DFT results

Compound, Symmetry, Case, experiment, Functional, Remark, Result
ordered Mg0.5Cd0.5Se, P3m1, -, -, PET-OMAD-S (machine-learned potential), without LO-TO splitting, highest-frequency Γ mode without LO–TO splitting 267 cm⁻¹
Hg3 Sr1, P63/mmc, -, -, DFT (r2SCAN), -, heat of formation -0.47 eV atom⁻¹
BaFe2Se4, I4/m, -, -, hybrid DFT (HSE06), -, calculated min. direct gap 2.25 eV
Hf1 Ni1 Si1, Pnma, -, -, DFT (PBE), -, max. atomic spin moment ms 0.000 μB
Cu1 K1 Sc1 Se3, Cmcm, -, -, r²SCAN+rVV10, -, heat of formation -1.29 eV atom⁻¹
Dy1 Ge2 Ni1, Cmcm, "(131) surface plane, treated as non-magnetic", -, DFT (r2SCAN), -, WF 4.14 eV
Na3(N3)2F, P-3m1, -, -, hybrid DFT (HSE06), -, heat of formation -0.56 eV atom⁻¹
rocksalt BaSe, -, uniaxial strain ∥ [111]: -3%, -, PET-OMat-S (machine-learned potential), -, "κl,avg (300 K) 6.825 W m⁻¹ K⁻¹; κ_lat ⊥ c at 300 K 6.750 W m⁻¹ K⁻¹; c-axis lattice thermal conductivity at 300 K 6.974 W m⁻¹ K⁻¹; average lattice thermal conductivity of the isotopically pure crystal at 300 K 6.968 W m⁻¹ K⁻¹"
Be2 I7 Li3, C2/m, -, -, hybrid DFT (HSE06), -, calculated min. direct gap 4.75 eV; calculated band gap with SOC 4.38 eV
YAuSn, P63mc, -, -, DFT (PBE), -, heat of formation -0.84 eV atom⁻¹
Cr1 Mn1 O6 Sb1, P312, -, -, DFT (r2SCAN), -, mean atomic volume 10.2 Å³/atom
PdAl2, Fm-3m, -, -, DFT (r2SCAN), -, median-to-maximum ratio of the plasma frequencies along the three principal axes 1
Ga1 P1, -, -, volume = 20.24 Å³/atom (diffraction), LDA+SOC, -, mean atomic volume 19.6 Å³/atom
MgIrSb, P63/mmc, -, -, r²SCAN+rVV10, -, mean atomic volume 17.8 Å³/atom
Au1 Pd1 Sb1 Si1, P3m1, -, -, WC, -, mean atomic volume 19.6 Å³/atom
Sr2HfZrO6, Fm-3m, at 3 GPa, -, HSE06@PBE, -, calculated VBM–CBM gap 5.41 eV